Simulation summary

Experiment gives InGaO3 (β-Ga2O3 type, C2/m) a band gap of 3.3 eV (approximate). We ran HSE06 hybrid DFT on rhombohedral InGaO3 in R32 and found that its calculated direct band gap is 3.512 eV. Measurements on unstrained SnO (P4/nmm) find a smallest direct gap of 2.5 eV. When orthorhombic stannous oxide in Pmn21 (+2% biaxial strain in (001), no Poisson relaxation) is calculated with HSE06 hybrid DFT, the calculated direct band gap is 3.048 eV. As measured, unstrained AlAs (F-43m) has a smallest direct gap of 3.02 eV (at room temperature). We ran DFT-LDA on zinc-blende aluminium arsenide in F-43m (-3% (001) biaxial strain) and found that its calculated direct band gap is 1.883 eV. We ran HSE12 on the (010) surface of Ge3Si in Pmc21 (13.7 Å film, hydrogen-capped) and found that its calculated direct band gap is 1.552 eV.